rutile FeF2: calculated and measured properties

C11. Calculations give 108 GPa with BEEF-vdW, 111 GPa with BLYP, 114 GPa with revTPSS, 131 GPa with r²SCAN0, 123 GPa with HSE06, 121 GPa with B3LYP, 122 GPa with r²SCAN, 123 GPa with PBE0, 115 GPa with vdW-DF-cx, 135 GPa with LAK, 113 GPa with GGA-PBE, 170 GPa with GGA-PBEsol, 104 GPa with revPBE and 102 GPa with RPBE. Measurements give 126.5 GPa (1.5 K) and 121.1 GPa (298 K).

Volume. Calculations give 12.8 Å³/atom with PET-OMat-S (machine-learned potential), 12.38 Å³/atom with r²SCAN+U, at 300 K with vibrations, 12.49 Å³/atom with GGA-PBE, 12.26 Å³/atom with LAK, 12.79 Å³/atom with SevenNet-l3i5 (machine-learned potential), 12.31 Å³/atom with HSE06, 12.83 Å³/atom with BLYP, 12.11 Å³/atom with MS2, 12.35 Å³/atom with rVV10, 12.29 Å³/atom with PBE0, 11.95 Å³/atom with GGA-PBEsol, 12.01 Å³/atom with r²SCAN, 13.16 Å³/atom with RPBE and 10.86 Å³/atom with LDA. Experiment gives 12.17 Å³/atom (diffraction) and 12.16 Å³/atom (diffraction).

C33. Calculations give 168 GPa with HSE06, 169 GPa with optB86b-vdW, 187 GPa with HSEsol, 176 GPa with r²SCAN+U, 187 GPa with r²SCAN+D4, 151 GPa with GGA-PBE, 169 GPa with rVV10, 140 GPa with BEEF-vdW, 147 GPa with GGA-PBEsol, 170 GPa with PBE0, 189 GPa with r²SCAN0, 185 GPa with r²SCANh, 178 GPa with r²SCAN and 191 GPa with r²SCAN+rVV10. Experiment gives 184 GPa (1.5 K).